Calculated properties

We ran r2SCAN+U on TaCoBa<sub>2</sub>O<sub>6</sub> in Fm-3m (without spin polarization) and found that its mass density is 8.04 g/cm³.

We ran r²SCAN on MgPdAl in Cmcm and found that its mass density is 5.09 g/cm³, its E<sub>compound</sub> − E<sub>competing</sub> phases is 40 meV atom⁻¹, its crystal binding energy relative to isolated atoms is 3.76 eV atom⁻¹ and its density of states at the Fermi level is 0.30 per eV per atom.

We ran r2SCAN+rVV10 on LaSeCl in Pnma and found that its enthalpy of formation is -2.52 eV atom⁻¹.

When CrBe2C2 in P63/mmc (no spin) is calculated with r²SCAN, the volume is 7.3 A^3/atom.

When tetragonal SnF<sub>2</sub> is calculated with optB86b-vdW, the volume is 17.8 A^3/atom. Experiment gives SnF2 (P212121) a volume of 18.11 Å³/atom (diffraction).

When epsilon-HfH<sub>2</sub> is calculated with LDA, the (ρλ)_ab is 19.24 10⁻¹⁶ Ω m² and the ρλ product along [001] is 17.98 10⁻¹⁶ Ω m².

We ran LDA on beta-Mg<sub>2</sub>P<sub>2</sub>O<sub>7</sub> and found that its effective mass of electrons is 0.46 m0.

We ran PBE+D3(BJ) on the neutral tin self-interstitial (Sn<sub>i</sub>) in Pt<sub>2</sub>Sn<sub>2</sub>S<sub>7</sub>Se in P3m1 (36-atom supercell, referenced to the pure elements) and found that its energy of formation is 0.97 eV.

When Co<sub>2</sub>NaS<sub>2</sub> in I4/mmm is calculated with r²SCAN, the volume is 16.9 A^3/atom.

When NiGa2S4 in P-3m1 is calculated with HSE, the E<sub>g</sub>^HSE06 is 2.08 eV. In the lab, it shows an optical gap of 1.5 eV (trigonal layered, single crystal, reflectance with Kramers-Kronig analysis).

When CrNaTe<sub>2</sub> in P-3m1 is calculated with GGA-PBE, the maximum atomic magnetic moment μ<sub>max</sub> is 3.05 μB, the magnetisation μ<sub>0M</sub> is 0.33 T and the energy change from FM to the most stable non-FM ordering is 0.0 meV per magnetic atom. Experimentally, it has a saturation moment per atom of 0.65 μB (single crystal, in a saturating field, 2 K, SQUID magnetometry).

We ran r²SCAN on ZrLuO<sub>3</sub>F in P2<sub>1</sub> and found that its enthalpy of formation is -3.91 eV atom⁻¹.

When Pb<sub>2</sub>EuCaLi<sub>4</sub> in P4/mmm is calculated with r²SCAN, the mass density is 5.97 g/cm³, the E<sub>compound</sub> − E<sub>competing</sub> phases is 3 meV atom⁻¹, the crystal binding energy relative to isolated atoms is 2.54 eV atom⁻¹ and the density of states at the Fermi level is 0.06 per eV per atom.

We ran GGA-PBE on ordered Cd<sub>0.5</sub>Zn<sub>0.5</sub>Se in P3m1 and found that its volume is 26.6 A^3/atom.

When Th3P4-type La<sub>3</sub>Te<sub>4</sub> is calculated with GGA-PBE, the mass density is 6.77 g/cm³, the E<sub>compound</sub> − E<sub>competing</sub> phases is 1 meV atom⁻¹, the crystal binding energy relative to isolated atoms is 4.80 eV atom⁻¹ and the density of states at the Fermi level is 0.99 per eV per atom.

We ran PBE+D3(BJ) on a two-dimensional crystal of AuBr in P4<sub>2</sub>/ncm (2 monolayers) and found that its cleavage energy is 0.31 J/m².

When Nb<sub>10</sub>O<sub>23</sub>I<sub>4</sub> in Cmm2 is calculated with r2SCAN+rVV10, the enthalpy of formation is -2.60 eV atom⁻¹.

We ran r²SCAN on KOsO<sub>4</sub>H<sub>2</sub> in C222<sub>1</sub> and found that its mass density is 5.87 g/cm³, its E<sub>compound</sub> − E<sub>competing</sub> phases is 47 meV atom⁻¹ and its crystal binding energy relative to isolated atoms is 4.39 eV atom⁻¹.

When NaPN<sub>2</sub> in R-3m is calculated with r²SCAN, the G is 130.9 GPa and the elastic modulus (E) is 315 GPa.

We ran r2SCAN+D3(BJ) on wurtzite BP and found that its volume is 11.5 A^3/atom. Experimentally, BP (F-43m) has a volume of 11.68 Å³/atom (diffraction).

When omeiite (OsAs<sub>2</sub>) (temperature: 300) is calculated with Boltzmann equation in r2SCAN, the direction-averaged lattice contribution to the thermal conductivity at room temperature from Boltzmann transport theory at the r2SCAN level is 29.48 W/mK.

When TlYS2 in R-3m is calculated with r²SCAN (remark: without LO-TO splitting), the highest optical phonon frequency at Γ is 271 cm^-1.

When Cr(OH)<sub>2</sub>F·H<sub>2</sub>O in P2<sub>1</sub> is calculated with r2SCAN+U+rVV10, the mass density is 2.78 g/cm³.

We ran GGA-PBEsol on ordered Cd<sub>0.5</sub>Zn<sub>0.5</sub>Te in R3m and found that its effective mass of electrons is 0.07 m0.

We ran MACE-MPA-0 (machine-learned potential) on AlRu<sub>2</sub>Ta<sub>3</sub> in P4/mmm and found that its minimum optical phonon frequency ω<sub>min</sub> at the Γ point (imaginary modes negative) is 66.61 cm^-1.

When rutile SnO2 in P42/mnm (-3% biaxial strain in the (001) plane) is calculated with r2SCAN+D3(BJ), the volume is 11.6 A^3/atom. In the lab, unstrained SnO2 (P42/mnm) shows a volume of 11.92 Å³/atom (diffraction).

When FeTaB in P-62m is calculated with GGA-PBE, the magnetic moment is 0.06 μ_B/atom.

When CsZnAuS2 in Cmme is calculated with HSE, the calculated minimum vertical gap between the valence and conduction bands is 2.75 eV.

We ran r²SCAN on LaCaF<sub>5</sub> in P2<sub>1</sub>2<sub>1</sub>2<sub>1</sub> (without spin polarization) and found that its enthalpy of formation is -4.30 eV atom⁻¹.

When CoNpC<sub>2</sub> in Amm2 is calculated with r²SCAN, the calculated E<sub>gap</sub> is 0.00 eV.

When HfMnRh2 in Fm-3m is calculated with r²SCAN, the maximum atomic magnetic moment μ<sub>max</sub> is 4.10 μB, the magnetisation μ<sub>0M</sub> is 0.90 T, the magnitude of the spin polarisation of the Fermi-level density of states is 6 % and the energy change from FM to the most stable non-FM ordering is 80 meV per magnetic atom.

We ran r2SCAN+rVV10 on CsSiI<sub>3</sub> in Pm-3m and found that its mass density is 4.65 g/cm³, its E<sub>compound</sub> − E<sub>competing</sub> phases is 143 meV atom⁻¹, its crystal binding energy relative to isolated atoms is 2.78 eV atom⁻¹ and its density of states at the Fermi level is 0.00 per eV per atom.